Computed values

- RbNiVS3 [P21/m]: DFT-r2SCAN ΔH_f -1.06 eV atom⁻¹
- ordered Mg0.5Zn0.5Se [P-4m2, #115], +0.75% biaxial strain in the (001) plane: DD-RSH-CAM calculated lowest direct bandgap 3.362 eV
- MgAlCrO4 spinel [Imma, #74]: r²SCAN+U atomic volume 9.9 Å3/atom
- cubic perovskite BaRuO3 [Pm-3m]: DFT-r2SCAN net magnetic moment μ 0.45 Bohr magnetons per atom; vs experiment: saturation moment per atom = 0.16 μB (3C cubic perovskite)
- Cs2Bi2MnS5 [Pnma], (101) surface, ending in S over Mn, from the bulk band edges: r²SCAN+rVV10 surface ionization potential (IP) 4.71 eV
- Ti3RhPtIn3 [P-6, #174]: DFT-r2SCAN G 60.0 GPa, Young's modulus E 157 GPa, ν 0.30, crystal density 9.15 g/cm³, incompressibility K 133 GPa, A_U 0.04
- Cs2PdAt2Cl4 [I4/mmm]: r²SCAN+rVV10 n-type DOS effective mass 0.70 m_0, conduction band effective density of states N_c at 300 K 1.5e+19 cm⁻³, E_CB2 − E_CB1 0.57 eV, m_h* 1.4 m_0, m_dh* 3.6 m_0, valence-band effective DOS at 300 K 1.7e+20 cm⁻³
- V3Rh2Ir [Cmmm, #65], Ir-193 Mossbauer data: DFT-r2SCAN chemical isomer shift of Ir relative to iridium metal 1.49 mm/s